Calculated properties

Q: What does rev-vdW-DF2 give for BN in P-6m2?
A: The calculated minimum direct band gap is 4.409 eV.
Experimentally, BN (hexagonal layered, P63/mmc) has a smallest direct gap of 6.36 eV (film, 300 K, photocurrent excitation spectroscopy).

Task: estimate the PET-MAD-S 1.6 (machine-learned potential) result for Ga2Mg in No. 15.
Answer: formation energy -0.05 eV per atom
Measurements on Ga2Mg (phase not stated) find a formation enthalpy of -34.2 kJ/mol (referred to solid Mg and solid Ga).